Simulation summary

When tellurite (TeO₂) is calculated with r2SCAN, the maximum eigenvalue of the hole effective-mass tensor is 2.71 mₑ, the splitting between the top two valence bands at the VBM is 0.26 eV, the smallest splitting between the lowest and next conduction bands near the conduction band minimum is 0.45 eV, the minimum energy spacing between the highest and second-highest valence bands near the band edge is 0.00 eV, the magnitude of the exchange splitting of the conduction band edge is 0.00 eV and the absolute VBM offset between spin channels is 0.00 eV.
When TlSbF6 [R-3] is calculated with DD-RSH-CAM with spin-orbit coupling, the calculated band gap Eg is 7.51 eV.
We ran PBEsol on NiAs-type NiTe [P6₃/mmc] and found that its product of resistivity and electron mean free path, averaged over directions is 8.285 10⁻¹⁶ Ω m², its ρλ figure of merit for basal-plane transport is 9.665 10⁻¹⁶ Ω m², its ρλ figure of merit for c-axis transport is 6.444 10⁻¹⁶ Ω m², its polycrystalline Poisson's ratio ν (Hill average) is 0.353, its longitudinal wave velocity of the polycrystalline aggregate is 4.419 km/s and its S-wave velocity of the polycrystalline material is 2.105 km/s.
When ordered Mo₀.₅W₀.₅C [Pmm2] (superlattice, 1/1 stacking) is calculated with r2SCAN, the ρ(300 K) is 10.8 micro-ohm cm.
We ran PBEsol on ZrRu₃ [Pm3̄m] and found that its DOS within ~0.2 eV of EF is 1.082 states/eV per atom, its average Fermi velocity is 4.661 10⁵ m/s, its direction-averaged Drude plasma frequency is 7.441 eV and its product of resistivity and electron mean free path, averaged over directions is 5.339 10⁻¹⁶ Ω m².
We ran VASP (PBEsol with hybrid band edges) on germanium containing 10^19.95 gallium atoms per cm³ and grown at 600 °C and found that its log₁₀ of the valence-band hole concentration in cm⁻³ is 19.95, its acceptor level EA is 0.00817 eV and its solute supersaturation Δμ is -0.238 eV.
When alpha-Cr is calculated with PBEsol, the elastic modulus C44 is 103.9 GPa, the polycrystalline Poisson's ratio ν (Hill average) is 0.298, the longitudinal wave velocity of the polycrystalline aggregate is 7.718 km/s, the S-wave velocity of the polycrystalline material is 4.142 km/s and the ΘD (elastic) is 616.9 K. In the lab, Cr (Im-3m) shows a C44 of 99 GPa (bcc, 298 K), a Poisson's ratio of 0.21 (bcc), a longitudinal speed of sound of 6608 m/s (293 K), a transverse speed of sound of 4.03 km/s (polycrystal, 293 K) and a Debye temperature of 630 K (low-temperature value).
We ran PBE on tetragonal MgF₂ and found that its volume per atom is 11.6 Å³ per atom. As measured, MgF2 (P42/mnm) has a volume of 10.73 Å³/atom (diffraction).
When Li8SnSi [R-3m] (pair: Si Sn) is calculated with a learned potential, the minimum MLIP antisite pair formation energy (cells relaxed with the MLIP, not with DFT) is -0.18 eV and the E(lowest other ordering) − E(crystal) from an ML potential (ML-relaxed cells without DFT relaxation, smallest cells only unless clearly negative in another) is -11 meV atom⁻¹.
When LiBO2 [I-42d] (+0.75% biaxial strain in the (001) plane) is calculated with mBJ, the calculated band gap Eg is 10.33 eV. In the lab, unstrained LiBO2 (P21/c) shows an optical gap of 7.56 eV (vacuum-UV transmission cutoff).
We ran r2SCAN+U on CaFe₂TeF₄ [R3̄m] and found that its energy of the lowest non-ferromagnetic order relative to the ferromagnetic state is -72.7 meV per magnetic atom.
When MnPtNi [P3m1] is calculated with PET-OMat-S (machine-learned potential) (remark: not the ground state), the softest optical mode frequency at q = 0 (negative if unstable) is 75.44 cm^-1.